Computed values

HSE06 run on IrRh7 [Fm-3m] finished: lowest zone-center optical phonon frequency (negative if imaginary) = 126.6 cm^-1
SG4 run on C2Hf4SbZn [P-6m2] finished: DOS within ~0.4 eV of E_F = 0.482 states/eV per atom
r2SCAN run on Au3Cs4Tl [Pmm2] finished: electronic density of states at the Fermi level N(E_F) = 0.38 per eV per atom
HSE06 run on Hf2S4Ti [C2/m] finished: calculated VBM–CBM gap = 0.0 eV
r2SCAN run on CaPtZn11 [C2/m] finished: B_0 = 92 GPa
r²SCAN+rVV10 run on manganese selenophosphate [C2/m] finished: rigidity modulus = 16.9 GPa, E = 42.4 GPa, lateral contraction ratio ν = 0.26, calculated density = 4.54 g/cm3, bulk modulus = 24.6 GPa, elastic anisotropy (universal index) = 3.6; vs lab value: MnPSe3 (R-3): bulk modulus = 35 GPa (powder, high-pressure XRD equation of state)
evGW0 from r²SCAN run on Al2CsSbTe2 [P-4m2] finished: smallest direct gap from eigenvalue self-consistent GW0 = 2.43 eV
r2SCAN run on RhPd2Ga8 [C2/m] finished: width of the photon-energy range with hyperbolic dispersion = 0.00 eV, interband ε_2 averaged over 800–2500 nm = 46
r2SCAN run on AgMgSn2 [P4/mmm] finished: Re ε_r at 633 nm wavelength = -17, optical dielectric constant (imaginary part, 633 nm) = 24
HSE06 run on Cs2KO12Pu3 [R-3m] finished: calculated VBM–CBM gap = 2.5 eV
r2SCAN run on AgAu2In2Sn [R3m], -1.2% equibiaxial strain in (0001) finished: DOS within ~0.2 eV of E_F = 0.329 states/eV per atom, half-trace of the in-plane stress tensor (compression negative) = -1.019 GPa
r2SCAN run on B6Dy4O15 [C2/c], for T = 300 K finished: frequency at 50% cumulative lattice thermal conductivity = 63 cm^-1, frequency at 90% cumulative lattice thermal conductivity = 299 cm^-1
HSE06 + SOC run on Ag2SSnTe3Zn [Cm] finished: m_h* in the heaviest direction = 2.5 mₑ, hole DOS effective mass = 0.39 mₑ, effective DOS N_v (T = 300 K) = 6e+18 per cm³
PBEsol+SOC run on AsH2Rb [Cm], with the lattice vectors of CsAsH2 finished: calculated VBM–CBM gap = 1.2 eV
r2SCAN run on Ge4Ir3Ni [Pm] finished: electronic density of states at the Fermi level N(E_F) = 0.31 per eV per atom
r2SCAN run on Cd3Gd3Rh2 [P-62m] finished: product of resistivity and electron mean free path along the least favourable axis = 25.6 ×10⁻¹⁶ Ω m², spin polarization P of the electric current = -13 %
r2SCAN run on Ga3Mg10Zn3 [P-62m] finished: mean atoms-in-molecules (AIM) basin volume for Mg = 8.0 Å^3, mean atoms-in-molecules (AIM) basin volume for Zn = 37.4 Å^3, mean atoms-in-molecules (AIM) basin volume for Ga = 40.4 Å^3
r2SCAN run on FHfN [P21/c] finished: bulk modulus divided by modulus of rigidity = 2.55, speed of sound (longitudinal) = 5.02 km s⁻¹, transverse elastic wave velocity v_t = 2.55 km s⁻¹, v_m = 2.85 km s⁻¹, Θ_D = 367 K, κ_ph,min = 1.1 W/(m·K)
r²SCAN+rVV10 run on ORh2S2 [Pbcn] finished: average volume per atom = 14 Å³ per atom
r2SCAN run on Au2V [Immm] (remark: without LO-TO splitting) finished: maximum zone-center phonon frequency (no LO-TO splitting) = 198 cm^-1
r2SCAN run on PtZn2 [Cmcm] finished: mean atoms-in-molecules (AIM) charge on Pt = -0.95 e, mean atoms-in-molecules (AIM) charge on Zn = 0.48 e
HSE06 + SOC run on ordered CdTe0.25S0.75 [R3m], holes finished: highest power factor normalised by the relaxation time at room temperature = 3.7 ×10¹⁰ W/(m K² s), highest power factor normalised by the relaxation time at 600 K = 6.4 ×10¹⁰ W/(m K² s), highest power factor normalised by the relaxation time at 900 K = 8.6 ×10¹⁰ W/(m K² s)
optB86b-vdW run on Y4As3 [R-3m] finished: calculated VBM–CBM gap = 0.0 eV
r2SCAN run on Ba2SrHf2O7 [I4/mmm] finished: convex hull distance ΔE_hull = 36 meV atom⁻¹, crystal binding energy relative to isolated atoms = 6.71 eV atom⁻¹, calculated density = 7.41 g/cm3, E_form (SOC) = -3.503 eV atom⁻¹